First-principles data

According to HSE06 hybrid DFT, Rb3UO4 [Cmmm] has a calculated bandgap energy of 2.80 eV.
At the r²SCAN with HSE06 band edges level, an aluminum-for-silicon substitution in B2 Ca1 O6 Si1 [R-3] shows an emission FWHM at 300 K for electron capture in charge state 0 of 0.88 eV.
According to r2SCAN meta-GGA, As1 Ni1 V6 [Pm-3] has a number of electrons in occupied 4p states per As atom of 3.8 and an arsenic 4p band centre (filled states only, Fermi level at zero) of -5.08 eV.
According to r2SCAN meta-GGA, Ni6 Sn1 V1 [P4/mmm] has a d_NN(Ni–Ni) of 2.45 Å, a closest V–Ni contact distance of 2.45 Å and a closest Ni–Sn contact distance of 2.56 Å.
At the r²SCAN+rVV10 with HSE06 band edges level, InP (110) (F-43m) on SrBiO₃ (010) (P2₁/c) shows a hole barrier from the film into the substrate of 0.267 eV and an electron barrier from the substrate into the film of 0.559 eV.
At the r2SCAN meta-GGA level, Ca1 Mn1 N4 Ti2 [Cmcm] shows a ΔE_f of -1.35 eV per atom.
According to r2SCAN meta-GGA, Co1 H6 K2 Rb1 [Fm-3m] has an average Rb Bader charge of 0.77 e, an average K Bader charge of 0.82 e, an average Co Bader charge of 0.47 e and an average H Bader charge of -0.48 e.
According to r2SCAN meta-GGA, La1 Nb3 O9 [C2] has a ΔE_f of -3.12 eV per atom.
According to r²SCAN+rVV10, Ca2 N3 V1 [C2/c] has a bulk modulus of 107 GPa.
According to r2SCAN meta-GGA, F11 K1 Pt2 [Ibam] has a closest Pt–F contact distance of 1.87 Å and a closest K–F contact distance of 2.75 Å.
According to EAM (force field), Co1 Zr2 [I4/mmm] has a min. optical phonon freq. at Γ (imag. as negative) of 142.0 cm⁻¹.
At the DFT (PBEsol) level, Mg1 Si1 [P2₁/m] shows a volumetric mass density of 2.32 g/cm^3, a formation energy ΔE_cp relative to the most competing phases of 53 meV/atom and a DOS(E_F) of 0.27 per eV per atom.
According to r²SCAN with HSE06 band edges, a fluorine-for-oxygen substitution in hafnium titanate (HfTiO₄) [I4₁/a] (remark: further charges may be stable) has a number of unpaired spins in charge state +1 of 0.00 and a number of unpaired spins in charge state 0 of 1.
According to DFT-LDA, As1 Cd1 Cs1 [C2/m] has a calculated direct gap E_g,dir of 0.491 eV.
According to r2SCAN meta-GGA, α-palladium chloride has a bulk modulus of 14 GPa.
At the r²SCAN+rVV10 level, C₁₂H₁₄N₂O₄S [Pc] shows a m*_DOS (electrons) of 8.7 mₑ, a conduction-band effective DOS at 300 K of 6.5e+20 per cm³, an energy offset of the second conduction band from the first of 0.00 eV, a m_h of 4.7 mₑ, a density of states effective mass of holes of 6.2 mₑ and an effective DOS N_v (T = 300 K) of 3.9e+20 per cm³.
At the r2SCAN meta-GGA level, Ag4 Cl3 F2 [C2/c] shows a bare plasma frequency ω_pl of 1.07 eV, a root-mean-square Fermi velocity of 1.96 ×10⁵ m/s, a ρλ of 88.4 ×10⁻¹⁶ Ω m², a lowest free-carrier plasma energy of 0.48 eV, a largest principal value of ω_p of 1.60 eV and a ρλ product along the best axis of 40.9 ×10⁻¹⁶ Ω m².
According to DFT (PBEsol), lead(II) selenide (PbSe) [P2₁/m] (under 1.5 GPa) (remark: without LO-TO splitting) has a highest-frequency Γ mode without LO–TO splitting of 160 cm⁻¹.
At the r2SCAN meta-GGA level, Mn8 Ru3 Ta1 [P3m1] shows a 5d-projected local density of states at the Fermi level per eV per tantalum atom of 0.69, a 3d-projected local density of states at the Fermi level per eV per manganese atom of 0.56 and a 4d-projected local density of states at the Fermi level per eV per ruthenium atom of 0.78.
At the r2SCAN meta-GGA level, La2CuAu3Al4 [P-4m2] shows a ΔE_f of -0.74 eV per atom.
At the HSEsol level, Ba1 Er2 O5 Zn1 [Pnma] shows a V/N of 13.1 Å³/atom. When it is measured, the volume is 13.61 Å³/atom (diffraction).
At the r2SCAN meta-GGA level, ScZn2In [Ama2] shows a calculated bandgap energy of 0.00 eV.
According to r²SCAN shifted to the HSE06 gap with spin–orbit coupling, Cl2 Cs2 F2 Pb1 [I4/mmm] has a zero-frequency electronic refractive index of 1.75, an ε_∞ of 3.05, an optical constant n at 589 nm of 1.79, a birefringence in the long-wavelength limit of 0.107, a birefringence value (Δn) at λ = 589 nm of 0.121 and an Abbe no. of 22.
At the r²SCAN+rVV10 level, melt-quenched amorphous Se₅₆Ge₂₆Sb₁₃As₅ (remark: a learned potential made the glass) shows a specific mass of 4.69 g/cm^3.
At the HSE06 hybrid DFT level, Cs2BiOF5 [I4mm] shows a calculated direct gap E_g,dir of 3.652 eV.
According to r2SCAN meta-GGA, F6 Na3 Pb1 [R3] has a closest Na–F contact distance of 2.25 Å and a closest Pb–F contact distance of 2.25 Å.
According to HSE06 with spin–orbit coupling, conduction-band electrons in PX-phase PTO has a Seebeck coefficient (1e+18 cm⁻³ doping, 300 K) of -539 μV/K, a Seebeck coefficient (1e+19 cm⁻³ doping, 300 K) of -342 μV/K, a Seebeck coefficient (1e+20 cm⁻³ doping, 300 K) of -155 μV/K and a Seebeck coefficient (1e+21 cm⁻³ doping, 300 K) of -30 μV/K.
At the DFT-LDA level, TiNb2Mo [Fm-3m] shows a min. optical phonon freq. at Γ (imag. as negative) of 170.3 cm⁻¹.
According to r²SCAN+rVV10 with HSE06 band edges, ZnSb (001) (Pbca) on SnSb₂Te₄ (0001) (R-3m) has a hole barrier from the film into the substrate of 0.318 eV.
At the SG4 level, Rh1 Sc3 Zn2 [P4/mmm] shows a V/N of 17.5 Å³/atom.
According to B3LYP, Ca27PdC27Se8 [P-6m2] has a net magnetic moment μ of 0.00 Bohr magnetons per atom.
At the HSE06 hybrid DFT level, As3 K1 Sn3 [Pnma] shows a ΔE_f of -0.28 eV per atom.